Computed values

KSnP in R3m by r²SCAN+rVV10 -> formation energy from the elements -0.5 eV atom⁻¹
Hg3OCl in P-1 by r²SCAN+rVV10 -> formation energy from the elements -0.4 eV atom⁻¹
BeCN2 in P-4m2 by r²SCAN -> formation energy from the elements -0.3 eV atom⁻¹
AlHSe in P-6m2 by r²SCAN+rVV10 -> formation energy from the elements -0.4 eV atom⁻¹
LiAg3Te2 in P21 by GGA-PBE -> formation energy from the elements -0.3 eV atom⁻¹
NaVF6 in P312 by r²SCAN -> formation energy from the elements -3.0 eV atom⁻¹
GaAl2P2Sb in Imm2 by vdW-DF -> formation energy from the elements -0.5 eV atom⁻¹
Y6NiAl2 in Fm-3m by r²SCAN -> formation energy from the elements -0.1 eV atom⁻¹
Ca3Ni7B2 in R-3m by r²SCAN -> formation energy from the elements -0.3 eV atom⁻¹
Sr2Mg3H10 in C2/m by r²SCAN -> formation energy from the elements -0.4 eV atom⁻¹
MoTcB2C in P63mc by r²SCAN -> formation energy from the elements -0.3 eV atom⁻¹
copper(II) selenide in F-43m by r²SCAN -> formation energy from the elements -0.2 eV atom⁻¹; vs experiment: CuSe (P63/mmc): formation enthalpy -39.6 kJ/mol (at 298 K, by calorimetry)